CsKO2 (space group C2/c, #15)
functional: SevenNet-l3i5 (machine-learned potential)
Voigt–Reuss–Hill shear modulus: 8.46 GPa
Hill-averaged Young's modulus: 22.68 GPa
Poisson's ratio (Voigt–Reuss–Hill average): 0.341
speed of sound (longitudinal, polycrystalline): 3.132 km s⁻¹
polycrystalline transverse sound velocity: 1.539 km s⁻¹
Debye temperature Θ_D from the average sound velocity: 179.1 K

TaAgCo2 (space group P4/mmm)
functional: GGA-PBEsol
Voigt–Reuss–Hill shear modulus: 77.29 GPa
Hill-averaged Young's modulus: 205.1 GPa
elastic constant C11: 291.3 GPa
elastic constant C12: 207.1 GPa
elastic constant C13: 141.3 GPa
elastic constant C33: 244.5 GPa

lanthanum orthoferrite (space group Imma, #74)
functional: r²SCAN
Voigt–Reuss–Hill shear modulus: 74.00 GPa
Hill-averaged Young's modulus: 195.1 GPa
maximum site-projected spin moment: 3.912 μ_B
Poisson's ratio (Voigt–Reuss–Hill average): 0.318
speed of sound (longitudinal, polycrystalline): 6.452 km s⁻¹
measured: LaFeO3 (Pnma): Young's modulus 213 GPa (ceramic), ordered moment 4 μB (for Fe, 290 K, neutron powder diffraction)

In2Al2As3Sb (space group Amm2)
functional: PET-MAD-S 1.6+D3(BJ) (machine-learned potential)
Voigt–Reuss–Hill shear modulus: 28.32 GPa
Hill-averaged Young's modulus: 73.40 GPa
Poisson's ratio (Voigt–Reuss–Hill average): 0.296
empirically estimated Vickers hardness: 4.276 GPa

Hg3In2Mg3TlY3 (space group Imm2, #44)
functional: PET-MAD-S 1.6 (machine-learned potential)
Voigt–Reuss–Hill shear modulus: 14.19 GPa
Hill-averaged Young's modulus: 39.20 GPa
highest Gamma-point phonon wavenumber of the calculated cell: 196.1 cm⁻¹
E_mix (ref. MgYHgTl and MgYHgIn, both F-43m): -0.876 meV atom⁻¹
Poisson's ratio (Voigt–Reuss–Hill average): 0.382
speed of sound (longitudinal, polycrystalline): 3.035 km s⁻¹

AgBi2CuO4 (space group C2/m, #12)
functional: LDA
Voigt–Reuss–Hill shear modulus: 19.51 GPa
Hill-averaged Young's modulus: 53.65 GPa
highest Gamma-point phonon wavenumber of the calculated cell: 663.2 cm⁻¹
Poisson's ratio (Voigt–Reuss–Hill average): 0.375
speed of sound (longitudinal, polycrystalline): 3.490 km s⁻¹
polycrystalline transverse sound velocity: 1.562 km s⁻¹

ZnRh2Se4 (space group C2/m)
functional: SevenNet-l3i5 (machine-learned potential)
Voigt–Reuss–Hill shear modulus: 15.65 GPa
Hill-averaged Young's modulus: 43.46 GPa
Poisson's ratio (Voigt–Reuss–Hill average): 0.389
speed of sound (longitudinal, polycrystalline): 3.512 km s⁻¹
polycrystalline transverse sound velocity: 1.498 km s⁻¹
Debye temperature Θ_D from the average sound velocity: 185.8 K

Al3Ga3InSb7 (space group R3m, #160)
functional: GGA-PBEsol
Voigt–Reuss–Hill shear modulus: 27.88 GPa
Hill-averaged Young's modulus: 70.67 GPa
elastic constant C11: 91.82 GPa
elastic constant C12: 32.20 GPa
elastic constant C13: 27.13 GPa
elastic constant C33: 99.69 GPa

LiSePS (space group Pm)
functional: LDA
Voigt–Reuss–Hill shear modulus: 27.89 GPa
Hill-averaged Young's modulus: 68.48 GPa
highest Gamma-point phonon wavenumber of the calculated cell: 509.8 cm⁻¹
Poisson's ratio (Voigt–Reuss–Hill average): 0.228
speed of sound (longitudinal, polycrystalline): 4.773 km s⁻¹
polycrystalline transverse sound velocity: 2.835 km s⁻¹

gallium vanadate (space group F-43m, #216)
functional: LDA+U
Voigt–Reuss–Hill shear modulus: 18.17 GPa
Hill-averaged Young's modulus: 51.45 GPa
elastic constant C11: 116.1 GPa
elastic constant C12: 94.50 GPa
elastic constant C44: 25.75 GPa

AgBiCaSr (space group F-43m, #216)
functional: r²SCAN
Voigt–Reuss–Hill shear modulus: 21.58 GPa
Hill-averaged Young's modulus: 54.25 GPa
elastic constant C11: 74.92 GPa
elastic constant C12: 18.36 GPa
elastic constant C44: 17.99 GPa
Poisson's ratio (Voigt–Reuss–Hill average): 0.257

MnO3Zn2 (space group P-3m1, #164)
functional: PET-OMat-S (machine-learned potential)
Voigt–Reuss–Hill shear modulus: 53.61 GPa
Hill-averaged Young's modulus: 144.4 GPa
elastic constant C11: 244.6 GPa
elastic constant C12: 125.2 GPa
elastic constant C13: 105.4 GPa
elastic constant C33: 256.5 GPa